| compound | volume of the unit cell [Å³], measured |
|---|---|
| MgAl2O4 (spinel, Fd-3m, 56 atoms per cell) | 531.8 |
| Nb4SiSb2 (tetragonal V4SiSb2-type, I4/mcm, Z = 4, 300 K, powder XRD) | 528.9 |